DFT results

r²SCAN shifted to the HSE06 gap run on TbErO₂(O₂) (Cm, #8) (remark: 4f levels left out) finished: onset of direct absorption at 1 per μm = 5.99 eV, theoretical onset above band gap = 0.27 eV, onset of direct absorption at 10 per μm = 6.11 eV, direct absorption at 589 nm = 0.00 per μm, efficiency of an ideal solar cell 0.5 μm thick by direct absorption = 0.0 %
r²SCAN+rVV10 run on Cu2InAlS4 (I-4) finished: volume = 20 Å³ per atom
r²SCAN+rVV10 run on C₅H₁₃KN₂O₉P₂ (P-1, #2) finished: nearest neighbours (O–H) = 0.97 Å, nearest neighbours (N–H) = 1.05 Å, nearest neighbours (C–H) = 1.08 Å, nearest neighbours (C–N) = 1.33 Å, nearest neighbours (C–O) = 1.42 Å, nearest neighbours (P–O) = 1.51 Å
r²SCAN and r²SCAN+rVV10 run on Cs2SiSe4 (C2/m) finished: static dielectric constant = 6
PET-OMat-S (machine-learned potential) run on TiMo₃Co₈ (P3m1, #156) finished: shear modulus (Hill average) = 98.65 GPa, Young's modulus (Hill average) = 252.0 GPa, elastic constant C11 = 349.4 GPa, elastic constant C12 = 116.8 GPa, elastic constant C13 = 113.8 GPa, elastic constant C33 = 312.9 GPa
r²SCAN with spin–orbit coupling run on AgCuHgSiS₄ (I-4, #82) (remark: The undoped crystal's own electrons and holes change the coefficient by 10 μV/K or more up to 10¹⁸ per cm³ at 600 K and up to 10¹⁹ at 900 K, and the second set's often at heavier doping and lower temperature too. Those values, of which some even have their sign reversed, hang on the gap, and on giving electrons and holes the same relaxation time. r2SCAN usually makes a gap too narrow. HSE06 gives these bands a gap of 1.45 eV) finished: undoped Seebeck coefficient (a, 600 K) = -376 μV/K, undoped Seebeck coefficient (a, 900 K) = -272 μV/K, undoped Seebeck coefficient (c, 600 K) = -360 μV/K, undoped Seebeck coefficient (c, 900 K) = -227 μV/K
DFT (r2SCAN) run on YScMg2Au4 (R-3m) finished: elastic constant (C11) = 151 GPa, elastic constant (C12) = 72.9 GPa, elastic constant (C13) = 78.1 GPa, elastic constant (C33) = 115 GPa, elastic constant (C44) = 32.8 GPa, elastic constant (C14) = -9.4 GPa
DFT (r2SCAN) run on MoN₂ (P-6m2, #187) finished: lattice thermal conductivity in its best direction at 300 K by the Boltzmann equation in r2SCAN = 181.04 W/(m K)
r²SCAN+rVV10 run on tetragonal praseodymium oxyiodide (001)/cubic gallium arsenide (100) stack finished: work of separation = 0.315 J/m², shortest distance across = 3.47 Å, interface dipole = -0.448 eV
hybrid DFT (HSE06) run on In₂S₂Se (I4₁md, #109) (remark: doubtful) finished: hole mass (harmonic mean over directions) = 0.945 m_e
DFT (r2SCAN) run on Co₂Se₃ (R-3c, #167), (0001) surface, 10.3 Å slab finished: surface electron affinity = 4.8 eV
hybrid DFT (HSE06) run on non-crystalline Si₀.₅₂Al₀.₄₈OxNy (N/(N+O) = 0.15) (remark: a learned potential made the glass) finished: theoretical gap with tail states = 4.711 eV
DFT (r2SCAN) run on Ba₄B₂ON₄ (Cmce, #64) finished: rms displacement at 298 K (O, a) = 0.131 Å, rms displacement at 298 K (O, b) = 0.102 Å, rms displacement at 298 K (O, c) = 0.101 Å, rms displacement at 298 K (N, a) = 0.158 Å, rms displacement at 298 K (N, b) = 0.124 Å, rms displacement at 298 K (N, c) = 0.123 Å
DFT (r2SCAN) run on Mg2Au4Zn3 (C2/m) finished: interband ε2 (3 eV) = 6.5, interband ε2 (5 eV) = 3.6
DFT (r2SCAN) run on La₃Pd₂Au₃ (Cmcm, #63) finished: formation energy = -0.9 eV per atom
DFT (r2SCAN) run on LaVO₄ (I4₁/a, #88), I41/a before relaxation finished: bulk modulus = 136 GPa; vs experiment: LaVO4 (P21/c): bulk modulus 106 GPa (equation of state)
DFT-LDA run on Rb2CaMgF6 (Fm-3m), at 4.5 GPa (remark: without LO-TO splitting) finished: highest zone-center phonon = 551 cm⁻¹
DFT (r2SCAN) run on Nb₄TaC₅ (I4/m, #87) finished: volume = 11 Å³ per atom
r²SCAN with HSE06 band edges run on Ba₃CaSi₂ (Ibam, #72), point defect V(Si), at the allowed chemical potentials that minimize its formation energy (remark: further charges may be stable) finished: formation energy with Fermi level at valence band top (charge +3) = 0.34 eV, formation energy with Fermi level at valence band top (charge +2) = 0.03 eV, formation energy with Fermi level at valence band top (charge +1) = 0.17 eV
DFT (r2SCAN) run on ZnTiNb2O8 (P2) finished: shear modulus = 63 GPa, Young's modulus = 169 GPa
DFT (r2SCAN) run on CaLaO(BO3) (Pnma), at 300 K finished: isochoric heat capacity = 2.07 MJ/(m³ K), heat capacity weighted anharmonic linewidth percent of frequency = 4.6
r²SCAN and r²SCAN+rVV10 run on SrAg₂SiSe₃S (P1, #1) (remark: signs depend on the cell's orientation) finished: ions' part of the Pockels coefficient (r11) = -1.26 pm/V, ions' part of the Pockels coefficient (r43) = 1.46 pm/V, ions' part of the Pockels coefficient (r22) = -1.05 pm/V, ions' part of the Pockels coefficient (r32) = 1.37 pm/V, ions' part of the Pockels coefficient (r53) = 0.99 pm/V, ions' part of the Pockels coefficient (r21) = 1.01 pm/V
DFT (r2SCAN) run on Mg₄Ag₃In (P4/mmm, #123) finished: states at the Fermi level per eV per atom of its element (Ag 4d) = 0.028, states at the Fermi level per eV per atom of its element (In 5s) = 0.071, states at the Fermi level per eV per atom of its element (In 5p) = 0.53
PET-OMat-S (machine-learned potential) run on Ag2CdSTe (P3m1) finished: volume = 25 Å³ per atom